First-principles data

At the PET-OMAD-S+D3(BJ) (machine-learned potential) level, cubic beryllium telluride (BeTe) (F-43m) (at 2 GPa) shows a mean atomic volume of 20.7 Å3/atom.

According to r²SCAN, C54 titanium disilicide (Fddd) has a mean atomic volume of 14.0 Å3/atom. Experiment gives it a volume of 14.14 Å³/atom (diffraction).

At the GGA-PBEsol level, tetragonal ordered Hf0.5Zr0.25Ti0.25N (I-4m2) shows a mean atomic volume of 11.1 Å3/atom.

At the GGA-PBEsol level, trigonal ordered ZrGe0.5Si0.5O4 (P3) shows a mean atomic volume of 24.0 Å3/atom.

At the r²SCAN level, cubic CsGeCl3 (Pm-3m) shows a mean atomic volume of 29.4 Å3/atom.

At the GGA-PBEsol level, GaAlP2 (P3m1) shows a mean atomic volume of 20.3 Å3/atom.

According to r²SCAN, tetragonal ordered AlAs0.5Sb0.5 (P-4m2) (+0.75% biaxial strain in the (001) plane) has a mean atomic volume of 26.3 Å3/atom.

According to r²SCAN, rhombohedral sodium thiocyanate (NaSCN) (R3m) has a mean atomic volume of 19.6 Å3/atom. Experiment gives NaSCN (Pnma) a volume of 19.36 Å³/atom (diffraction).

At the PET-OMAD-S (machine-learned potential) level, rhombohedral antimony (at 2 GPa) shows a mean atomic volume of 28.4 Å3/atom. When Sb (R-3m) at ambient pressure is measured, the volume is 30.20 Å³/atom (diffraction).

At the r²SCAN+rVV10 level, face-centered tetragonal indium (at 1 GPa) shows a mean atomic volume of 25.3 Å3/atom. Experimentally, In (I4/mmm) at ambient pressure has a volume of 26.02 Å³/atom (diffraction).

According to r²SCAN+rVV10, monoclinic RaAc2Te3S3 (P2_1/m) has a mean atomic volume of 30.5 Å3/atom.

According to r²SCAN+U+rVV10, triclinic K3Cu2V3F22 (P-1) has a mean atomic volume of 13.4 Å3/atom.

According to HSE06, rhombohedral LiLuSe2 (R-3m) has a mean atomic volume of 22.2 Å3/atom.

At the r²SCAN+D3(BJ) level, MgZnO2 (R-3m) shows a mean atomic volume of 9.4 Å3/atom.

At the r²SCAN+rVV10 level, antifluorite lithium telluride (Fm-3m) shows a mean atomic volume of 22.7 Å3/atom. In the lab, Li2Te (Fm-3m) shows a volume of 22.93 Å³/atom (diffraction).

At the r²SCAN+rVV10 level, B2 PdAl (Pm-3m) shows a mean atomic volume of 14.1 Å3/atom.

According to r²SCAN, cubic Laves phase TiCr2 has a mean atomic volume of 13.2 Å3/atom. Experimentally, TiCr2 (P63/mmc) has a volume of 14.05 Å³/atom (diffraction).

According to r²SCAN+rVV10, tetragonal AgGaI4 (I-4) has a mean atomic volume of 38.3 Å3/atom.

At the r²SCAN+rVV10 level, monoclinic ScCrF5 (C2/c) shows a mean atomic volume of 14.1 Å3/atom.

At the PBE+D3(BJ) level, Janus SnSSe (P3m1) (+3% biaxial strain in the (0001) plane) shows a mean atomic volume of 24.5 Å3/atom.

At the r²SCAN level, orthorhombic BaAl3 (Cmcm) shows a mean atomic volume of 26.2 Å3/atom.

At the GGA-PBE level, tetragonal FeHfTaO6 (P4_2nm) shows a mean atomic volume of 11.9 Å3/atom.

According to PET-OMat-S (machine-learned potential), Ag2Ga3 (P-3m1) has a mean atomic volume of 19.4 Å3/atom.

At the GGA-PBE level, monoclinic Rb2PbGeBr6 (Pc) shows a mean atomic volume of 38.7 Å3/atom.